[WC] NaTl-type GaLi (remark: doubtful): density of states N(E) averaged over approximately EF ± 0.2 eV = 0.125 states/eV per atom
[revPBE] cubic strontium hafnium iron oxide Sr2HfFeO6 [Fm-3m, #225], FM: maximum site-projected spin moment = 1.580 Bohr magnetons
[PBE0] cubic cesium thallium indium fluoride Cs2TlInF6 [Fm-3m, #225]: computed smallest direct gap = 6.73 eV, crystal density = 5.33 g/cm^3, ΔE vs. competing phases = -10 meV per atom
[r2SCAN+rVV10] monoclinic BiB3S6 [P21/c, #14]: ΔEf = -0.5 eV per atom
[r2SCAN+rVV10] Mg9Se8I2 [P-4m2]: crystal density = 3.43 g/cm^3, ΔE vs. competing phases = 33 meV per atom, cohesive energy = 3.55 eV per atom
[PET-MAD-S 1.6 (machine-learned potential)] NbRuPtIr [P4mm]: Hill-averaged shear modulus GH = 86.10 GPa, Young's modulus (Voigt–Reuss–Hill average) = 230.6 GPa, elastic constant C11 = 438.2 GPa, elastic constant C12 = 98.95 GPa, elastic constant C13 = 174.0 GPa, elastic constant C33 = 382.2 GPa
[WC] orthorhombic sodium thallium zinc fluoride NaTlZn2F6 [Pmm2, #25], 7.5 GPa (remark: doubtful): mh* (harmonic average over directions) = 1.361 m_e
[DFT-PBEsol] Mg4Ag3Au [Im-3m]: bulk modulus B = 78 GPa
[DFT-r2SCAN] MnSO4 [Imma]: site magnetic moment (max.) = 4.25 Bohr magnetons, μ_0M_s = 0.00 T, energy of the lowest non-ferromagnetic order relative to the ferromagnetic state = -14.3 meV per magnetic atom [experimental value: MnSO4 (Cmcm): ordered moment = 4.8 μB (for Mn, 4.2 K, neutron powder diffraction)]
[DFT-PBEsol] B2 AuLu, (001) biaxial strain, ε∥ = +3%, ε⊥ = 0: basal-plane resistivity scaling figure of merit (ρ0λ) = 11.19 10⁻¹⁶ Ω m², c-axis resistivity–mean free path product = 12.64 10⁻¹⁶ Ω m², avg. in-plane stress (+ = tension) = 6.257 GPa
[DFT-r2SCAN] rhombohedral EuCa2SbO6 [R3, #146]: ΔEf = -2.7 eV per atom
[DFT-r2SCAN] cubic Al6Sr4O12S [I-43m, #217]: mean atomic volume = 17 Å^3/atom
[DFT-r2SCAN] LiCuAl2 [Fm-3m]: width of the energy window where the principal components of Re ε differ in sign = 0.00 eV, C*ab = 4, L* = 84, colour coordinate a* = 0.00, color coordinate b* = -4, minimum ħω_p over polarizations = 5.82 eV
[DFT-PBE] tetragonal cesium copper aluminum chloride Cs2CuAlCl6 [I-42m, #121]: mean atomic volume = 39 Å^3/atom
[DFT-PBEsol] Hf2CuAl [I4/mmm], on the lattice of Ti2CuAl: basal-plane resistivity scaling figure of merit (ρ0λ) = 6.139 10⁻¹⁶ Ω m², c-axis resistivity–mean free path product = 14.55 10⁻¹⁶ Ω m²
[PET-MAD-S 1.6+D3(BJ) (machine-learned potential)] cubic magnesium silicide Mg2Si [Fm-3m, #225], -0.8% biaxial strain parallel to (001): energy relative to the unstrained structure = 1.243 meV per atom, avg. in-plane stress (+ = tension) = -1.220 GPa
[DFT-r2SCAN] monoclinic manganese beryllium silicide MnBeSi [P21/m, #11]: mean atomic volume = 11 Å^3/atom
[DFT-r2SCAN] orthorhombic lanthanum aluminum tantalum oxide La2AlTaO7 [Cmmm, #65]: computed Eg^dir = 1.254 eV
[GW (G₀W₀@PBE)] antifluorite Li2S, 20 GPa: computed band-gap energy = 4.6 eV
[DFT-r2SCAN] tetragonal rubidium calcium nitride RbCaN [P4/nmm, #129]: crystal density = 3.51 g/cm^3, cohesive energy = 2.86 eV per atom
[r2SCAN+rVV10] Hf5Nb3Te4 [P4mm]: net spin moment = 0.0 μ_B/atom
[rev-vdW-DF2] trigonal Sr2TeI2 [P-3m1, #164]: crystal density = 4.43 g/cm^3
[optB88-vdW] orthorhombic zirconium tungsten molybdenum sulfide ZrWMo2S8 [Pmm2, #25], ε_[100] = +1%, uniaxial: energy relative to the unstrained structure = 1.072 meV per atom, axial stress under uniaxial loading (tensile positive) = 1.659 GPa
[DFT-PBEsol] tetragonal indium gallium nitride InGa2N3 [I-4m2, #119]: θD^el = 505.8 K